Manganese has no positive atomic electron affinity: its atomic anion is unbound.

Tables give the atomic electron affinity of iron as 0.15 eV.